First-principles data

Within r2SCAN+D3(BJ), black phosphorus (No. 64) ([100] axis strained uniaxially by -1.5%) is found to have a calculated band gap of 0.00 eV. Measurements on unstrained P (black phosphorus, Cmce) find a band gap of 0.3 eV (direct).
Within hybrid DFT (HSE06), Ca₂Se₄Si (No. 40) is found to have a calculated band gap of 3.23 eV.
Within r2SCAN+rVV10, GaInSSe (No. 160) is found to have a calculated band gap of 1.28 eV.
Within hybrid DFT (HSE06), Co₁₉O₃₂Zn₅ (No. 160) is found to have a calculated band gap of 3.49 eV.
RbAuF4 (Immm) was studied in r2SCAN+D3(BJ)-ATM, where its calculated band gap equals 2.74 eV.
Nb₂STe₃ (No. 156) was studied in hybrid DFT (HSE06), where its calculated band gap equals 0.00 eV.
Co₄NiPt (No. 191) was studied in hybrid DFT (HSE06), where its calculated band gap equals 0.00 eV.
Within hybrid DFT (HSE06), SrHAsO₄·H₂O (No. 61) is found to have a calculated band gap of 6.16 eV.
Within hybrid DFT (HSE06), AuSbZn (No. 186) (+3% biaxial (0001) strain at constant perpendicular cell length) is found to have a calculated band gap of 0.00 eV.
Within hybrid DFT (HSE06), CuNiS2 (Pmn21) is found to have a calculated band gap of 0.00 eV.
PtSnTa₆ (No. 200) was studied in hybrid DFT (HSE06), where its calculated band gap equals 0.00 eV.
Within HSE06+D3, YIn3S6 (P21/m) is found to have a calculated band gap of 2.29 eV.
IrCoPbO6 (P312) was studied in hybrid DFT (HSE06), where its calculated band gap equals 0.00 eV.
Within CAM-B3LYP, Al₃AsInP₃ (No. 38) is found to have a calculated band gap of 4.35 eV.
Ba₃Si₂Sr (No. 26) was studied in DFT (r2SCAN), where its calculated band gap equals 0.41 eV.
Al₃O₆Y (No. 146) was studied in SCAN+rVV10, where its calculated band gap equals 5.86 eV.
Within DD-RSH-CAM, carbon dioxide (No. 62) (under an applied pressure of 1 GPa) is found to have a calculated band gap of 12.30 eV.
Within hybrid DFT (HSE06), CaF₂SSr (No. 107) (periodic 1/1 multilayer) is found to have a calculated band gap of 4.53 eV.
Mg₂S₄Sn (No. 122) was studied in r2SCAN+rVV10, where its calculated band gap equals 2.17 eV. Experiment gives Mg2S4Sn (orthorhombic, Pnma) a band gap of 2.05 eV (approximate).
Cr2Pd4Pt3 (C2/m) was studied in DFT (r2SCAN), where its calculated band gap equals 0.00 eV.
Within DFT (r2SCAN), N₃Sc₂Si₃Ti₄ (No. 15) is found to have a calculated band gap of 0.00 eV.
Within DFT (r2SCAN), Ag₄Au₃ (No. 71) is found to have a calculated band gap of 0.00 eV.
Within hybrid DFT (HSE06), Pt4Ni3 (R3) (no spin) is found to have a calculated band gap of 0.00 eV.
Within hybrid DFT (HSE06), Ca3B2N4 (C2/m) is found to have a calculated band gap of 3.91 eV.
IrNaS₂ (No. 166) was studied in evGW@r2SCAN, where its calculated band gap equals 2.16 eV.
rhombohedral BaCeO3 (R-3c) was studied in r2SCAN+rVV10, where its calculated band gap equals 2.54 eV. When BaCeO3 (Pnma) is measured, the optical gap is 3.1 eV (powder, onset of absorption edge, air-annealed, optical transmission).
Pb₂Rb₂Se₆U (No. 12) was studied in hybrid DFT (HSE06), where its calculated band gap equals 1.71 eV.
Within hybrid DFT (HSE06), molybdenum(VI) oxide (No. 7) is found to have a calculated band gap of 3.53 eV. When MoO3 (α) is measured, the band gap is 3.0 eV (approximate, reported values vary from 2.7 to 3.2 eV).
Within DFT (LDA), ZrV2Ga4 (I4/mmm) is found to have a calculated band gap of 0.00 eV.
Within N12-SX, MgGeN2 (R3m) is found to have a calculated band gap of 1.70 eV. In experiments on MgGeN2 (Pna21), the band gap is 4.28 eV (film, optical transmittance).
InLaO₆Te (No. 163) was studied in hybrid DFT (HSE06), where its calculated band gap equals 4.77 eV.
Within r2SCAN+rVV10, CsNbN2 (Fd-3m) is found to have a calculated band gap of 2.03 eV.